Laboratory data

Sb2Te3 (tetradymite-type, R-3m, hexagonal axes, 15 atoms per cell) was studied experimentally, and its unit cell volume equals 481.4 Å³.

NdRh3B2 (hexagonal CeCo3B2-type, P6/mmm, 6 atoms per cell, single crystal, 293 K, single-crystal XRD) was studied experimentally, and its unit cell volume equals 80.1 Å³.

As measured, Pd4Se (P-421c, 10 atoms per cell) is found to have a unit cell volume of 154.4 Å³.

As measured, SmGeRu (Pnma, 12 atoms per cell, diffraction) is found to have a unit cell volume of 229.4 Å³.

Rb6U3Sb2P8S32 (R-3c, hexagonal axes, Z = 6, 296 K, diffraction) was studied experimentally, and its unit cell volume equals 8639 Å³.

As measured, Na4Al3Si3ClO12 (P-43n, 46 atoms per cell, diffraction) is found to have a unit cell volume of 699 Å³.

As measured, Na2Au (C16, I4/mcm, Z = 4) is found to have a unit cell volume of 303.6 Å³.

Rb3H5Pd (P4/mbm, 18 atoms per cell, diffraction) was studied experimentally, and its unit cell volume equals 364.2 Å³.

Sr2PrO4 (Pbam, Z = 2, diffraction) was studied experimentally, and its unit cell volume equals 226 Å³.

As measured, PuNi2 (Cu2Mg type, Fd-3m, Z = 8, in Pu-Ni-C alloys, little carbon solubility, X-ray powder diffraction) is found to have a unit cell volume of 364 Å³.

As measured, Ca2In (Pnma, 12 atoms per cell, diffraction) is found to have a unit cell volume of 390.4 Å³.

As measured, Ho2Al3Si2 (C2/m, Z = 2, diffraction) is found to have a unit cell volume of 260.7 Å³.